First-principles data

When B2 RuTi is calculated with PBEsol+DMFT, the Sommerfeld coefficient γ is 1.314 mJ/(mol K²).
We ran r²SCAN on ordered Hf0.5Zr0.5O2 (P-1) and found that its V(300 K) is 11.77 Å3/atom, its density ρ at T = 300 K is 7.84 g/cm3, its static bulk modulus B0 is 188 GPa, its bulk modulus of elasticity at 0 K is 191 GPa, its bulk modulus of elasticity at 300 K is 193 GPa and its heat capacity at constant pressure (T = 300 K) is 57.0 J/(mol K).
We ran PBEsol+DMFT on VTiHf2N (P4/mmm) (at the lattice parameters of Hf2TiTaN) and found that its Sommerfeld coefficient γ is 19.335 mJ/(mol K²).
We ran PBEsol+DMFT on AgCo2Zr2 (Immm) ((001) in-plane biaxial strain of -0.75%) and found that its Sommerfeld coefficient γ is 12.880 mJ/(mol K²).
When Cu4La5As4O4Cl2 (I4/mmm) is calculated with r²SCAN, the ΔE_hull is 0.0 meV/atom, the cohesion energy is 5.34 eV per atom, the density of states at the Fermi energy is 0.15 per eV per atom, the bare Sommerfeld coefficient is 6.8 mJ/(mol K²) and the crystallographic density Dx is 6.49 g/cm3.
When Ru4Mg4Y5 (I4/m) (element: Ru) is calculated with a learned potential, harmonic, on a structure that the potential relaxed and DFT didn't, the upper-to-lower edge frequency ratio of the lowest phonon band gap (machine-learning potential, 1 if no gap) is 1.05, the zero-point energy from a machine-learned potential is 28.6 meV/atom, the vibrational entropy at 298 K by a learned potential is 465 J/(mol K), the MLIP-predicted mean ruthenium phonon frequency is 107 cm-1 and the √⟨u²⟩ per Cartesian direction for Ru at T = 298 K (machine-learned force field) is 0.099 Å.
We ran r²SCAN+U on Ni2P5O15 (P2/c) and found that its ΔE_hull is 70 meV/atom, its density of states at the Fermi energy is 0.34 per eV per atom, its bare Sommerfeld coefficient is 17.6 mJ/(mol K²) and its crystallographic density Dx is 3.22 g/cm3.
We ran PBEsol+DMFT on Co3RhTi4 (P4/mmm) (at the lattice parameters of Sc4RhCo3) and found that its Sommerfeld coefficient γ is 53.224 mJ/(mol K²).
When Rh2YB2 (Fddd) is calculated with PBEsol+DMFT, the Sommerfeld coefficient γ is 5.085 mJ/(mol K²).
When LaRhAuAl2 (P4/nmm) is calculated with r²SCAN, the ΔE_hull is 38 meV/atom, the cohesion energy is 4.91 eV per atom, the density of states at the Fermi energy is 0.50 per eV per atom, the bare Sommerfeld coefficient is 5.95 mJ/(mol K²), the crystallographic density Dx is 8.28 g/cm3 and the SOC-corrected formation energy is -0.940 eV per atom.
When Ni3CuAl4 (Pmmm) is calculated with PBEsol+DMFT, the Sommerfeld coefficient γ is 6.568 mJ/(mol K²).
We ran r²SCAN on InAg2Y (Fm-3m) and found that its ΔE_hull is 0.0 meV/atom, its cohesion energy is 3.47 eV per atom, its density of states at the Fermi energy is 0.34 per eV per atom, its bare Sommerfeld coefficient is 3.16 mJ/(mol K²) and its crystallographic density Dx is 8.29 g/cm3.
We ran r²SCAN+rVV10 on non-crystalline Hf0.88Si0.12O0.8N0.8 (remark: a learned potential made the glass) and found that its vibrational entropy (300 K) is 2.38 k_B per atom and its ZPVE is 72.3 meV/atom.
We ran PBEsol on BeSiP2 (I-42d) and found that its directionally averaged linear coefficient of thermal expansion (CTE) at 300 K is 3.542 ppm/°C, its overall Grueneisen parameter (T = 300 K) is 0.553, its isobaric heat capacity Cp at T = 300 K is 75.00 J/(mol K) and its standard entropy at 298.15 K is 67.48 J/(mol K).
When PdTe2 (P-3m1) is calculated with PBEsol+DMFT, the Sommerfeld coefficient γ is 3.579 mJ/(mol K²). Experimentally, it has a Sommerfeld coefficient of 6 mJ/(mol K²) (from 0.4 to 3 K, from the normal state's heat capacity, on a single crystal).
We ran r²SCAN on Sc2TiMnSi2 (P-4m2) and found that its ΔE_hull is 1 meV/atom, its cohesion energy is 4.93 eV per atom, its density of states at the Fermi energy is 0.53 per eV per atom, its bare Sommerfeld coefficient is 7.56 mJ/(mol K²) and its crystallographic density Dx is 3.97 g/cm3.
We ran r²SCAN on Pt2MgSc (P4/mmm) and found that its ΔE_hull is 0.0 meV/atom, its cohesion energy is 5.41 eV per atom, its density of states at the Fermi energy is 0.32 per eV per atom, its bare Sommerfeld coefficient is 3.00 mJ/(mol K²), its crystallographic density Dx is 11.48 g/cm3 and its SOC-corrected formation energy is -1.107 eV per atom.
When WBiO2 (R-3m) is calculated with r²SCAN+U, the ΔE_hull is 305 meV/atom, the density of states at the Fermi energy is 0.13 per eV per atom, the bare Sommerfeld coefficient is 1.16 mJ/(mol K²), the crystallographic density Dx is 10.72 g/cm3 and the density of states at the Fermi level with spin-orbit coupling is 0.17 per eV per atom.
When Mo2Co (I4/mcm) is calculated with r²SCAN, the ΔE_hull is 126 meV/atom, the cohesion energy is 5.20 eV per atom, the density of states at the Fermi energy is 0.91 per eV per atom, the bare Sommerfeld coefficient is 6.42 mJ/(mol K²) and the crystallographic density Dx is 9.99 g/cm3.
We ran r²SCAN on AlZnAu6 (P-6m2) and found that its ΔE_hull is 40 meV/atom, its cohesion energy is 3.36 eV per atom, its density of states at the Fermi energy is 0.29 per eV per atom, its bare Sommerfeld coefficient is 5.44 mJ/(mol K²), its crystallographic density Dx is 15.86 g/cm3 and its SOC-corrected formation energy is -0.173 eV per atom.
When non-crystalline W52Hf8B40 is calculated with r²SCAN (remark: a learned potential made the glass), the vibrational entropy (300 K) is 3.08 k_B per atom and the ZPVE is 57.2 meV/atom.
When Co12Mo2WTa (P-6m2) ((0001) in-plane biaxial strain of +1%) is calculated with PBEsol+DMFT, the Sommerfeld coefficient γ is 82.43 mJ/(mol K²).
When CrNbTi (Imma) is calculated with r²SCAN, the ΔE_hull is 204 meV/atom, the cohesion energy is 4.66 eV per atom, the density of states at the Fermi energy is 0.98 per eV per atom, the bare Sommerfeld coefficient is 6.90 mJ/(mol K²) and the crystallographic density Dx is 6.49 g/cm3.
When Al3CoRh2Ti3 (P-62m) is calculated with PBEsol+DMFT, the Sommerfeld coefficient γ is 22.536 mJ/(mol K²).